DFT results

According to r2SCAN+rVV10, RuSe2 in P21/m has a calculated band-gap energy of 0.2 eV. When RuSe2 (Pa-3) is measured, the band gap is 0.9 eV.
According to HSE06, monoclinic C<sub>6</sub>H<sub>4</sub>ClN<sub>3</sub>O<sub>4</sub> in P2<sub>1</sub>, monoclinic has a calculated band-gap energy of 3.0 eV.
According to vdW-DF-cx, B2 RhAl in Pm-3m (-2% uniaxial strain along [110]) has a calculated band-gap energy of 0.0 eV.
According to HSE06, orthorhombic MgCu<sub>2</sub>O<sub>3</sub> in Pmmn, orthorhombic has a calculated band-gap energy of 0.0 eV. In the lab, it shows a band gap of 1.0 eV.
According to HSE06, cubic K<sub>3</sub>Sb has a calculated band-gap energy of 1.5 eV. As measured, K3Sb (Fm-3m) has a band gap of 1.4 eV (cubic, p-type).
At the r2SCAN level, tetragonal Ta<sub>2</sub>MoC<sub>2</sub> in P4/nmm, tetragonal shows a calculated band-gap energy of 0.0 eV.
According to HSE06, SrCuPuS4 in P21/m has a calculated band-gap energy of 0.0 eV.
According to r2SCAN, orthorhombic TiV<sub>2</sub>Sb in Ama2, orthorhombic (lattice parameters set to TiNb<sub>2</sub>Sb values) has a calculated band-gap energy of 0.0 eV.
At the HSE06 level, orthorhombic Ba<sub>4</sub>As<sub>2</sub>O in Cmce, orthorhombic shows a calculated band-gap energy of 1.4 eV.
According to HSE06, rhombohedral KBiScRuO<sub>6</sub> in R3, rhombohedral has a calculated band-gap energy of 2.0 eV.
According to PBEsol, monoclinic Sr<sub>4</sub>SbBr<sub>5</sub> in C2/m, monoclinic has a calculated band-gap energy of 1.4 eV.
According to rev-vdW-DF2, 1T-TiSe<sub>2</sub> has a calculated band-gap energy of 0.0 eV. Measurements on TiSe2 (P-3m1) find a band gap of 0.08 eV (1T, normal (undistorted) phase, single crystal, ARPES).
At the HSE06 level, tetragonal AgCuAl<sub>2</sub>S<sub>4</sub> in I-42m, tetragonal shows a calculated band-gap energy of 2.5 eV.
At the r2SCAN+rVV10 level, monoclinic C<sub>13</sub>H<sub>19</sub>NO<sub>3</sub> in P2<sub>1</sub>, monoclinic shows a calculated band-gap energy of 3.5 eV.
According to r2SCAN+U, orthorhombic Rb<sub>2</sub>MnV<sub>2</sub>O<sub>6</sub>Cl<sub>2</sub> in Iba2, orthorhombic has a calculated band-gap energy of 2.4 eV.
At the LDA level, NiCu2 in P-3m1 (+2.25% uniaxial strain along [11-20]) shows a calculated band-gap energy of 0.0 eV.